Computed values

ordered In0.75Al0.25P (space group I-42m, #121); G0W0 from HSE06; smallest direct quasiparticle gap from G0W0 on top of HSE06 2.29 eV; minimum direct gap minus fundamental gap (G0W0 on HSE06) 0.00 eV; vs experiment: In0.75Al0.25P (alloy, P63mc): band gap = 2.05 eV (nanostructure, 300 K, cathodoluminescence)